* CeCu2O4 [I41/a]: HSE06 mean AM spin splitting at the HSE06 level 0.071 eV
* stibnite S3Sb2: r²SCAN0 incompressibility 20 GPa [observed: bulk modulus 27.2 GPa (300 K, synchrotron powder XRD)]
* FeW3(PO4)6 [P1]: HSE06 theoretical bandgap 1.46 eV
* BaAgP [P63/mmc], at 300 K: r²SCAN+rVV10 upper cut-off frequency enclosing 50% of the integrated spectral thermal conductivity κ(ω) 61 cm^-1, upper cut-off frequency enclosing 90% of the integrated spectral thermal conductivity κ(ω) 109 cm^-1
* Ga2NSb [Pmc21], at 4 gigapascals: SOGGA theoretical bandgap 0.00 eV
* Ag3La2 [I4/mmm]: r²SCAN ΔEf -0.24 eV/atom
* Al8Cu3La3 [Immm]: r²SCAN σ_abs/V for a small spherical nanoparticle in water at λ = 400–700 nm 12 μm²/μm³, σ_abs/V for a small spherical nanoparticle in water at λ = 700–1350 nm 4.0 μm²/μm³
* cuspidine-type Ga2La4O9, (011) slab, outermost layer 2 O (out of 3 O), subsurface O, O, 2 Ga, 2 La, O (out of 3 O) and O, from the bulk band edges: r²SCAN surface EA 2.14 eV
* AuInGa2 [P4/mmm]: rSCAN (remark: doubtful: it includes the strain energy of another functional's geometry) ΔEf 0.01 eV/atom
* InLiO2 [I41/amd], p-type transport: HSE06+SOC largest ratio of power factor to scattering time at room temperature 24 ×10¹⁰ W/(m K² s), largest ratio of power factor to scattering time at 600 K 55 ×10¹⁰ W/(m K² s), largest ratio of power factor to scattering time at 900 K 89 ×10¹⁰ W/(m K² s)
* AgCuRh [P4/nmm]: r²SCAN ρ × λ (worst axis) 15.3 ×10⁻¹⁶ Ω m²
* AgFeLa3 [C2/m]: r²SCAN (remark: metallic, and in good metals electrons carry most of the heat) Pugh's ductility index (B/G) 2.33, longitudinal sound velocity 2.84 km/s, transverse sound velocity 1.48 km/s, mean sound velocity vm 1.66 km/s, Debye characteristic temperature 160 K, κph,min 0.34 W/(m·K)
* BiLiRuTi [F-43m]: LDA (remark: without LO-TO splitting) highest phonon wavenumber at q = 0 (without LO–TO splitting) 390 cm^-1
* CuIO6Sr [P312], +1.5% [1-100] uniaxial strain, lateral dimensions fixed: HSE06 (remark: doubtful: two programs disagree under PBEsol) average nearest-neighbor distance 1.960 angstrom, shortest Sr–neighbor distance in the first coordination shell 2.535 angstrom, d_max from Sr to its first coordination shell 2.551 angstrom
* BeCdSe2 [Pna21]: GGA-PBEsol hole effective mass (harmonic mean over directions) 0.370 m0, modulus of rigidity (Hill average) 28.30 GPa, Young's modulus (Voigt–Reuss–Hill average) 73.99 GPa, Poisson's ratio (Hill) 0.307, isotropic aggregate VP 4.363 km/s
* PdSiTa [Pnma]: PET-OMAD-S (machine-learned potential) (remark: without LO-TO splitting) highest phonon wavenumber at q = 0 (without LO–TO splitting) 392 cm^-1